Calculated properties

formula & symmetry & case & method & remark & result & measured \\
\hline
Co$_{3}$LuB$_{2}$ & P6/mmm, No. 191 & - & rVV10 & - & cell length a 4.966 angstrom; cell parameter along the c axis 3.031 angstrom & a = 4.959, c = 3.035 Å (diffraction) \\
IrYLaO$_{6}$ & P-31c, No. 163 & - & r²SCAN & - & E$_{coh}$ (SOC) 5.92 eV per atom & - \\
SnPtZr$_{6}$ & Pm-3, No. 200 & - & r²SCAN & metallic, and in good metals electrons carry most of the heat & bulk/shear modulus ratio 2.41; compressional wave velocity 4.65 km s⁻¹; transverse sound velocity 2.40 km s⁻¹; average sound velocity 2.69 km s⁻¹; Debye temperature T$_{D}$ 290 K; amorphous limit of the lattice thermal conductivity 0.69 W m⁻¹ K⁻¹ & - \\
cristobalite-type BAsO$_{4}$ & I-4, No. 82 & neutral O vacancy defect (VO) & HSE & - & vacancy-induced change in total magnetic moment 0.00 μ_B & - \\
KCdNpCl6 & P-31c & - & r2SCAN+U & - & E_above_hull 49 meV per atom; ρ$_{calc}$ 3.48 g cm⁻³ & - \\
C$_{6}$H$_{6}$BClO$_{2}$ & P2$_{1}$/c, No. 14 & - & r2SCAN+rVV10 shifted to the HSE06 gap & - & energy at which direct absorption first reaches 1 per micrometre 4.71 eV; computed E$_{onset}$ − E$_{g}$ 0.00 eV; energy at which direct absorption first reaches 10 per micrometre 4.83 eV; direct optical absorption coefficient α at λ = 589 nm 0.00 per μm; ideal solar conversion efficiency of a 0.5 micron thick PV cell without phonon-assisted absorption 0.0 % & - \\
TlHF2 & I4/mcm & - & r²SCAN & - & conduction-band density-of-states effective mass 0.83 m0; N$_{C}$ (300 K) 1.9e+19 cm⁻³; splitting between the lowest and second-lowest conduction bands 1.31 eV; hole mass 1.1 m0; hole DOS effective mass 1.2 m0; effective density of states in the valence band at room temperature 3.2e+19 cm⁻³ & - \\
IrNbTaTi & F-43m, No. 216 & -1.5% equibiaxial strain in (001) & r²SCAN & - & lowest optical phonon frequency at Γ (imaginary shown as negative) 156.3 cm⁻¹ & - \\
In$_{4}$PdNiBa$_{2}$ & Amm2, No. 38 & - & r²SCAN & - & hyperbolic window width 0.00 eV; avg. Im ε$_{inter}$ for λ from 800 to 2500 nm 33 & - \\
Al$_{5}$NiMnHf & I4mm, No. 107 & - & r²SCAN & - & plasma frequency 3.37 eV; v$_{F}$,rms 3.35 ×10⁵ m/s; electrical resistivity times electron MFP 18.1 ×10⁻¹⁶ Ω m²; plasma frequency along the direction where it is lowest 2.73 eV; maximum Drude plasma frequency 3.65 eV; resistivity–mean free path product along the best axis 18.0 ×10⁻¹⁶ Ω m² & - \\
β-acetonitrile (C$_{2}$H$_{3}$N) & - & - & r2SCAN+D3(BJ) & - & electron effective mass m* 1.20 m0 & - \\
CsPrCuTe3 & Cmcm & (011) surface & r2SCAN+rVV10 & - & surface formation energy 0.37 J m-2 & - \\
KYTe$_{2}$O$_{6}$ & Pnma, No. 62 & - & GGA-PBE & - & E$_{form}$ -1.88 eV per atom & - \\
Y$_{4}$C$_{2}$TeS & P-6m2, No. 187 & - & r²SCAN & - & CIE 1976 lightness 64; CIELAB a* -4; CIELAB b* 3; C* (CIELAB color) 5 & - \\
ZnLi$_{2}$Ge & F-43m, No. 216 & - & r²SCAN & - & static dielectric constant 31.9 & - \\
SnS & P2$_{1}$3, No. 198 & H interstitial defect (H$_\text{i}$) & the study of a defect (r2SCAN+rVV10, against HSE06's band edges) & - & defect formation energy at mid-gap under the most favorable growth conditions 1.52 eV & - \\